Computed values

r2SCAN meta-GGA run on Ba2PbZrO6 in Fm-3m finished: energy of formation = -2.76 eV per atom
r2SCAN meta-GGA run on Sr2Al3Si4 in Cmce finished: energy of formation = -0.21 eV per atom
WC run on CuAg3Au3In5 in P3m1 (remark: doubtful: it includes the strain energy of another functional's geometry) finished: energy of formation = 0.02 eV per atom
vdW-DF run on Mo3Se2S2 in C2/m (remark: doubtful: it includes the strain energy of another functional's geometry) finished: energy of formation = -0.49 eV per atom
DFT-LDA run on LaIrPtSi2 in P4/nmm (remark: doubtful: it includes the strain energy of another functional's geometry) finished: energy of formation = -1.14 eV per atom
r2SCAN meta-GGA run on Ag2HgSiTe4 in I-4 finished: energy of formation = -0.14 eV per atom
r2SCAN+rVV10 run on LaZnIn3 in I4mm finished: energy of formation = -0.47 eV per atom
vdW-DF-cx run on lanthanum oxytelluride in I4/mmm finished: energy of formation = -3.11 eV per atom
HSE06 hybrid DFT run on CsNa2Bi in Fm-3m finished: energy of formation = -0.39 eV per atom
PET-OMat-S (machine-learned potential) run on Y6CSe5 in C2/m finished: energy of formation = -1.63 eV per atom
DFT (PBEsol) run on Hf6VSb2 in P-62m finished: energy of formation = -0.36 eV per atom
HSE06 hybrid DFT run on molybdenum disilicide in P4/mmm (remark: doubtful: it includes the strain energy of another functional's geometry) finished: energy of formation = -0.08 eV per atom [experimental value: MoSi2 (I4/mmm): formation enthalpy -131.4 kJ/mol (298 K)]
r2SCAN meta-GGA run on Nb6RhPd in Pm-3 finished: energy of formation = -0.24 eV per atom
MACE-MPA-0 (machine-learned potential) run on L12 HfPt3 in Pm-3m finished: energy of formation = -1.10 eV per atom [experimental value: HfPt3 (P63/mmc): formation enthalpy -513 kJ/mol (298 K)]
r2SCAN+D4 run on Bi2As2O5S in P-1 finished: energy of formation = -1.17 eV per atom
r2SCAN meta-GGA run on ordered Mg0.2Hg0.8Te in I-4 finished: energy of formation = -0.36 eV per atom
r2SCAN meta-GGA run on Ni8Ga in I4/mmm finished: energy of formation = -0.10 eV per atom
r2SCAN meta-GGA run on Co3O2F4 in P21 finished: energy of formation = -1.86 eV per atom
r2SCAN+rVV10 run on chromium sulfide bromide in Pmmn finished: energy of formation = -1.07 eV per atom
r2SCAN meta-GGA run on AgRe2O2F6 in C2/m finished: energy of formation = -1.96 eV per atom
PET-MAD-S 1.6 (machine-learned potential) run on Hf2Zr4Pt3Rh3 in Pmmn, 2/2 superlattice finished: energy of formation = -1.05 eV per atom
r2SCAN meta-GGA run on Ag2AuZn4 in Cmmm finished: energy of formation = -0.06 eV per atom
OFR2 run on CsRbSiH6 in F-43m finished: energy of formation = -0.25 eV per atom
r2SCAN meta-GGA run on Cu6TaVS8 in P-4m2 finished: energy of formation = -0.72 eV per atom
r2SCAN meta-GGA run on Ca3MgSn2 in Immm, no spin finished: energy of formation = -0.56 eV per atom
r2SCAN meta-GGA run on ZrV2S5Se in Cm (remark: doubtful: it includes the strain energy of another functional's geometry) finished: energy of formation = -1.21 eV per atom
r2SCAN meta-GGA run on LaMgCu2 in P63/mmc finished: energy of formation = -0.15 eV per atom
PET-OMat-S (machine-learned potential) run on CaPtP in P-6m2 finished: energy of formation = -1.12 eV per atom
r2SCAN meta-GGA run on ErSiBO5 in P21/c finished: energy of formation = -3.26 eV per atom
r2SCAN meta-GGA run on NaAgCu2Zr2S6 in Amm2, 1/1 superlattice finished: energy of formation = -1.20 eV per atom
r2SCAN meta-GGA run on La3Pt4Al4 in Immm finished: energy of formation = -1.19 eV per atom
r2SCAN+rVV10 run on strontium cerate in Pnma finished: energy of formation = -3.48 eV per atom [experimental value: formation enthalpy -1687 kJ/mol (298.15 K, solution calorimetry in HCl + KI)]